First-principles data

C40 TaSi2 [P6222]; r2SCAN; equilibrium volume at 300 K 14.53 Å3/atom; theoretical density at a temperature of 300 K 9.03 g/cm³; static bulk modulus 194 GPa; incompressibility at 0 K 191 GPa; incompressibility at 300 K 188 GPa; Cp at 300 K 66.6 J/(mol K) [experiment: volume 14.47 Å³/atom (diffraction), density 9.1 g/cm³ (C40), bulk modulus 192.5 GPa (295 K, resonant ultrasound spectroscopy), heat capacity 65.34 J/(mol K) (298.15 K)]
In7AlP8 [F-43m]; r2SCAN+rVV10; equilibrium volume at 300 K 24.93 Å3/atom; theoretical density at a temperature of 300 K 4.49 g/cm³; static bulk modulus 73 GPa; incompressibility at 0 K 72 GPa; incompressibility at 300 K 71 GPa; Cp at 300 K 358 J/(mol K)
4H-SiC; r2SCAN; equilibrium volume at 300 K 10.42 Å3/atom; theoretical density at a temperature of 300 K 3.19 g/cm³; static bulk modulus 228 GPa; incompressibility at 0 K 222 GPa; incompressibility at 300 K 221 GPa; Cp at 300 K 26.8 J/(mol K) [experiment: density 3.2 g/cm³ (4-layer polytype, ceramic, sintered, mixed 4H/6H, powder with 1.69 wt% O), bulk modulus 220 GPa (4H, 300 K), heat capacity 28 J/(mol K) (4H); SiC (24-layer polytype, R3m): volume 10.37 Å³/atom (diffraction)]
chalcopyrite AlAgSe₂ [I-42d]; r2SCAN; equilibrium volume at 300 K 24.80 Å3/atom; theoretical density at a temperature of 300 K 4.90 g/cm³; static bulk modulus 59 GPa; incompressibility at 0 K 58 GPa; incompressibility at 300 K 57 GPa; Cp at 300 K 92.8 J/(mol K) [experiment: volume 23.83 Å³/atom (diffraction), density 5.07 g/cm³ (chalcopyrite, X-ray)]
Al₅Co₂ [P6₃/mmc]; r2SCAN; equilibrium volume at 300 K 13.63 Å3/atom; theoretical density at a temperature of 300 K 4.40 g/cm³; static bulk modulus 138 GPa; incompressibility at 0 K 135 GPa; incompressibility at 300 K 133 GPa; Cp at 300 K 154.0 J/(mol K) [experiment: volume 13.67 Å³/atom (diffraction), density 4.329 g/cm³ (X-ray)]
Sr₇ZrB₆O₁₈ [R-3]; r2SCAN; equilibrium volume at 300 K 13.50 Å3/atom; theoretical density at a temperature of 300 K 4.06 g/cm³; static bulk modulus 45 GPa; Cp at 300 K 554 J/(mol K); specific heat c at T = 300 K 0.523 J/g·K
double perovskite WNiBa₂O₆; r2SCAN+U; equilibrium volume at 300 K 13.39 Å3/atom; theoretical density at a temperature of 300 K 7.60 g/cm³; static bulk modulus 145 GPa; incompressibility at 0 K 141 GPa; incompressibility at 300 K 137 GPa; Cp at 300 K 205 J/(mol K) [experiment: volume 13.11 Å³/atom (diffraction)]
GaInAs₂ [I-42d]; r2SCAN+rVV10; equilibrium volume at 300 K 25.30 Å3/atom; theoretical density at a temperature of 300 K 5.49 g/cm³; static bulk modulus 67 GPa; incompressibility at 0 K 66 GPa; incompressibility at 300 K 65 GPa; Cp at 300 K 94.4 J/(mol K)